Computed values

When zincblende MgTe is calculated with HSE06@PBE, the theoretical VBM–CBM gap is 3.1 eV. In experiments on it, the band gap is 3.5 eV (quoted in the Experimental column of Table 1).
We ran GW (G0W0@PBE) on rocksalt CaSe and found that its theoretical VBM–CBM gap is 3.6 eV. Measurements on CaSe (Fm-3m) find a band gap of 3.85 eV (NaCl type, single crystal, 2 K, indirect, X conduction band to Γ valence band).
When hexagonal Zn2CdO3 (P6_3mc) (+2.4% uniaxial strain along [0001]) is calculated with PBEsol (remark: doubtful: the gap is so narrow that the bands may be crossed or inverted), the theoretical VBM–CBM gap is 0.0 eV.
We ran HSE06 on orthorhombic Cs2TeSe (Imm2) and found that its theoretical VBM–CBM gap is 2.0 eV.